Computed values

We ran DFT (r2SCAN) on NaCuAsO4 in P21/c, No. 14 and found that its C44 is 55.2 GPa, its C55 is 38.5 GPa, its C66 is 38.1 GPa, its C15 is 6.2 GPa, its C25 is 4.9 GPa and its C35 is 0.0 GPa. We ran DFT (r2SCAN) on Pd4Ag3Al in I4/mmm, No. 139 and found that its elastic shear modulus is 39.5 GPa, its Young's modulus E is 109 GPa, its Poisson's ratio σ is 0.38, its crystallographic density Dx is 10.4 g/cc, its bulk modulus (K) is 145 GPa and its universal anisotropy index A^U is 3.6. When UNi4Sn in F-43m, No. 216 is calculated with OFR2, the density of states within about 0.4 eV of the Fermi energy is 1.829 states/eV per atom. We ran r²SCAN+rVV10 with HSE06 band edges on In replacing Cd (In_Cd) in CdZn4Te4S in Imm2, No. 44 and found that its number of unpaired electrons in the +1 charge state is 0.00, its number of unpaired electrons in the 0 charge state is 1 and its number of unpaired electrons in the -1 charge state is 0.00. When YAgInSn in Pmmm, No. 47 is calculated with DFT (r2SCAN), the Im ε_inter at ħω = 0.5 eV is 21, the Im ε_inter at ħω = 0.75 eV is 27, the Im ε_inter at ħω = 1 eV is 33, the Im ε_inter at ħω = 1.25 eV is 36, the Im ε_inter at ħω = 1.5 eV is 37 and the Im ε_inter at ħω = 2 eV is 23. We ran DFT (r2SCAN) on Sr2RhCu3 in Fmmm, No. 69 and found that its average interband ε₂ between 800 and 2500 nm is 23. We ran r²SCAN+D3(BJ) on LaBiO4 in I41/a, No. 88 and found that its calculated band gap Eg is 1.63 eV. We ran DFT (r2SCAN) on LiBiF4 in I41/amd, No. 141 and found that its lowest optical phonon frequency at Γ (imaginary shown as negative) is -145.8 1/cm, its average high-frequency dielectric constant is 2.777, its static refractive index n(0) averaged over directions is 1.667 and its ne − no is 0.067. We ran DFT (r2SCAN) on GdTiGe in I4/mmm and found that its enthalpy of formation is -0.81 eV atom⁻¹. When Ca2AgZn3 in Cm, No. 8 is calculated with DFT (r2SCAN), the EFG Vzz (Ag) is 5.11 ×10²¹ V/m² and the Ag quadrupolar asymmetry parameter ηQ is 0.05. We ran DFT-PBEsol on half-Heusler LiZnSb and found that its lowest optical phonon frequency at Γ (imaginary shown as negative) is 153.6 1/cm, its lattice thermal conductivity at 300 K, averaged over x, y and z is 4.954 W/m-K and its direction-averaged lattice contribution to the thermal conductivity at 300 K with every element isotopically pure is 5.030 W/m-K. When C14H22I2N2O4PtS2 in P-1, No. 2 is calculated with r²SCAN+rVV10, the E above hull is 223 meV/atom, the cohesive energy (E_coh) is 4.41 eV atom⁻¹, the crystallographic density Dx is 2.50 g/cc and the SOC-corrected formation energy is -0.244 eV atom⁻¹. We ran DFT (r2SCAN) on Rb3KAg2H6 in P-3m1, No. 164 and found that its VB1–VB2 splitting is 0.00 eV. We ran hybrid DFT (HSE06) on Ba2CaMoO6 in C2/m, No. 12 and found that its enthalpy of formation is -2.77 eV atom⁻¹. When SrMg2Ga in Cmcm is calculated with DFT (r2SCAN), the C11 is 71.0 GPa, the C12 is 24.0 GPa, the C13 is 29.4 GPa, the C22 is 60.3 GPa, the C23 is 10.2 GPa and the C33 is 57.2 GPa. When La2Ru3Si5 in Ibam, No. 72 is calculated with DFT (r2SCAN), the La 5d orbital occupancy per atom is 2.3, the centroid of the occupied La 5d PDOS (EF = 0) is -2.83 eV, the La 4f orbital occupancy per atom is 0.2, the centroid of the occupied La 4f PDOS (EF = 0) is -1.96 eV, the Ru 4d orbital occupancy per atom is 7.5 and the centroid of the occupied Ru 4d PDOS (EF = 0) is -2.45 eV. When Hg2GeSiAs4 in I-4, No. 82 is calculated with r²SCAN+rVV10, the shortest Si–As bond length is 2.37 angstrom, the shortest Ge–As bond length is 2.44 angstrom and the shortest Hg–As bond length is 2.63 angstrom. We ran DFT (r2SCAN) on Ag2Au3Ga in C2/c and found that its C44 is 21.9 GPa, its C55 is 40.0 GPa, its C66 is 14.9 GPa, its C15 is -5.2 GPa, its C25 is 23.2 GPa and its C35 is 6.7 GPa. We ran DFT (r2SCAN) on W5Mn in Cmmm, No. 65 and found that its site-resolved magnetic moment (Mn) is 2.86 μ_B. We ran r²SCAN+U shifted to the HSE06 gap on eldfellite (NaFe(SO4)2) and found that its principal index of refraction at λ = 589 nm with vibration direction 9° from c is 1.75, its index of refraction at 589 nm along a principal axis tilted 7° from b is 1.76 and its real part of the refractive index at 589 nm with the electric field 12° off the a axis is 1.77. We ran DFT (r2SCAN) on Zr2Ir3Al in P63/mmc, No. 194 and found that its elastic shear modulus is 82.3 GPa, its Young's modulus E is 220 GPa, its Poisson's ratio σ is 0.33, its crystallographic density Dx is 13.2 g/cc, its bulk modulus (K) is 220 GPa and its universal anisotropy index A^U is 2.0. We ran DFT (r2SCAN) on AlGaAs2(001) covered by TaC and found that its specific interfacial energy is 1.34 J m⁻². When CdTe in P42/mnm is calculated with DFT-PBEsol (remark: without LO-TO splitting), the ω_max(Γ) is 160 1/cm. In the lab, CdTe (F-43m) shows a highest zone-centre phonon of 141 cm⁻¹ (Raman scattering). We ran PET-MAD-S 1.6 (machine-learned potential) on In2BAs3 in I4/mmm, No. 139 and found that its enthalpy of formation is 0.44 eV atom⁻¹. When ZnCN2 in R-3m is calculated with rVV10, the calculated band gap Eg is 1.94 eV. In experiments on ZnCN2 (I-42d), the band gap is 4.32 eV (indirect gap). We ran r²SCAN with HSE06 band edges on Ga on Zn's site in ZnGaAsS in R3m (in the growth that favours it most) and found that its formation energy E_f of the defect with charge +1 for a Fermi level at the top of the valence band is -0.47 eV and its formation energy E_f of the defect with charge -1 for a Fermi level at the top of the valence band is 2.76 eV. We ran DFT-PBEsol on Rh2GaB2 in I4/mmm, No. 139 and found that its enthalpy of formation is -0.39 eV atom⁻¹. We ran hybrid DFT (HSE06) on p-type transport in Bi7Ta3O18 in P1, No. 1 (remark: The holes are so heavy that they may hop rather than move in bands, which the calculation assumes) and found that its Seebeck coefficient at 600 K and a carrier concentration of 1e+18 cm⁻³ is 683 uV/K, its Seebeck coefficient at 600 K and a carrier concentration of 1e+19 cm⁻³ is 485 uV/K, its Seebeck coefficient at 600 K and a carrier concentration of 1e+20 cm⁻³ is 285 uV/K and its Seebeck coefficient at 600 K and a carrier concentration of 1e+21 cm⁻³ is 73 uV/K. We ran optPBE-vdW on orthorhombic SiS2 (+3% uniaxial deformation along [100]) and found that its E_strain is 0.338 meV/atom and its stress along the uniaxial loading direction (positive for tension) is 0.177 GPa. We ran r²SCAN+rVV10 on CoGeTe3 in R-3, No. 148 and found that its calculated smallest direct band-gap energy Eg,dir is 0.78 eV and its calculated E_gap with SO coupling is 0.09 eV. We ran r²SCAN+rVV10 on NaNbMo3Se6S2 in P63/mmc, No. 194 and found that its enthalpy of formation is -0.94 eV atom⁻¹. We ran hybrid DFT (HSE06) on interstitial Li in Li2Pt(IO3)6 in P3 (remark: further charges may be stable) and found that its ε(+1/0) − Ev is 2.48 eV and its Ec − ε(+1/0) is 1.06 eV.